DFT results

orthorhombic KY(CN2)2 (Pbcn, no. 60) was studied in r2SCAN, where its energy above hull equals 0.0 meV/atom, its cohesive energy equals 5.81 eV/atom and its density equals 2.67 g/cm³.

monoclinic lithium vanadium disulfide (LiVS2) (C2/m, no. 12) was studied in r2SCAN+rVV10, where its volume equals 15.6 Å³/atom. Experiment gives LiVS2 (P-3m1) a volume of 15.19 Å³/atom (diffraction).

A substitutional gallium impurity at the germanium site (Ga_{Ge}) in monoclinic ZnGe2I6 (Pm, no. 6) was studied in derived from HSE06, and from the study of a defect (r2SCAN+rVV10, against HSE06's band edges), where its distance of the dopant's acceptor level from the nearer band edge equals 1.05 eV.

A substitutional gallium impurity at the zinc site next to a substitutional chlorine impurity at the oxygen site (Ga_{Zn}–Cl_{O}) in wurtzite zinc monoxide was studied in HSE06, where its binding energy (positive if they attract) (Cl_O(+1) + Ga_Zn(+1) → Cl_O–Ga_Zn(+2)) equals -0.89 eV.